{"formula": "RbKBr2", "sg": "Fm-3m, no. 225", "xc": "r2SCAN0", "average volume per atom [Å³ per atom]": 33}
{"formula": "TiNb2C", "sg": "P63/mmc, no. 194", "xc": "DFT (LDA)", "average volume per atom [Å³ per atom]": 15}
{"formula": "C11b tungsten disilicide", "xc": "DFT (PBE)", "average volume per atom [Å³ per atom]": 14, "experimental value": "volume = 13.48 Å³/atom (diffraction)"}
{"formula": "Pd2CuIn", "sg": "P-6m2, no. 187", "xc": "PET-OMAD-S (machine-learned potential)", "average volume per atom [Å³ per atom]": 16}
{"formula": "Na2PdH5", "sg": "P4/mmm, no. 123", "xc": "DFT (PBEsol)", "average volume per atom [Å³ per atom]": 12}
{"formula": "TiAgIrAl", "sg": "F-43m, no. 216", "xc": "DFT (PBEsol)", "average volume per atom [Å³ per atom]": 15}
{"formula": "MnTiI2Cl2", "sg": "P-3m1", "xc": "r2SCAN+U+rVV10", "average volume per atom [Å³ per atom]": 29}
{"formula": "niobium nitride (NbN)", "sg": "Fm-3m, no. 225", "xc": "SevenNet-l3i5 (machine-learned potential)", "average volume per atom [Å³ per atom]": 11, "experimental value": "volume = 10.57 Å³/atom (diffraction)"}
{"formula": "zinc-blende boron nitride", "xc": "DFT (PBE)", "average volume per atom [Å³ per atom]": 6, "experimental value": "volume = 5.91 Å³/atom (diffraction)"}
{"formula": "Hg4TeS3", "sg": "P-43m, no. 215", "xc": "Stillinger-Weber (force field)", "average volume per atom [Å³ per atom]": 27}
{"formula": "Cs3VSe4", "sg": "P21/m, no. 11", "xc": "DFT (PBE)", "average volume per atom [Å³ per atom]": 42}
{"formula": "calcium sulfate (CaSO4)", "sg": "I-42m, no. 121", "xc": "DFT (PBE)", "average volume per atom [Å³ per atom]": 13, "experimental value": "CaSO4 (Cmcm): volume = 12.72 Å³/atom (diffraction)"}
{"formula": "BaAu2GeSe4", "sg": "P-421c, no. 114", "xc": "r2SCAN+rVV10", "average volume per atom [Å³ per atom]": 27}
{"formula": "hexagonal gallium nitride", "xc": "GFN1-xTB (tight binding)", "average volume per atom [Å³ per atom]": 13, "experimental value": "volume = 11.52 Å³/atom (diffraction)"}
{"formula": "SrLaZn2Sn2", "sg": "P-3m1, no. 164", "xc": "DFT (r2SCAN)", "average volume per atom [Å³ per atom]": 27}
{"formula": "VWCS", "sg": "R3m, no. 160", "xc": "LAK", "average volume per atom [Å³ per atom]": 13}
{"formula": "Sr2SiSe4", "sg": "P21, no. 4", "xc": "r2SCAN+rVV10", "average volume per atom [Å³ per atom]": 28}
{"formula": "Pt2CuIn", "sg": "P4/mmm", "xc": "DFT (PBEsol)", "average volume per atom [Å³ per atom]": 15}
{"formula": "phosphorus oxynitride (PON)", "sg": "P32, no. 145", "xc": "DFT (r2SCAN)", "average volume per atom [Å³ per atom]": 11}
{"formula": "ScAu2Si2", "sg": "I4/mmm, no. 139", "xc": "DFT (r2SCAN)", "average volume per atom [Å³ per atom]": 18}
{"formula": "aluminum metaphosphate (AlP3O9)", "sg": "R32, no. 155", "xc": "r2SCAN+rVV10", "average volume per atom [Å³ per atom]": 15, "experimental value": "AlP3O9 (P21/c): volume = 13.98 Å³/atom (296 K, diffraction)"}
{"formula": "VReIr6", "sg": "P-6m2, no. 187", "case": "+0.75% biaxial strain in the (10-10) plane", "xc": "DFT (PBE)", "average volume per atom [Å³ per atom]": 14}
{"formula": "SrTl", "sg": "Pm-3m", "xc": "DFT (PBEsol)", "average volume per atom [Å³ per atom]": 32, "experimental value": "volume = 32.92 Å³/atom (diffraction)"}
{"formula": "CrRuP", "sg": "Pnma, no. 62", "xc": "DFT (r2SCAN)", "average volume per atom [Å³ per atom]": 13}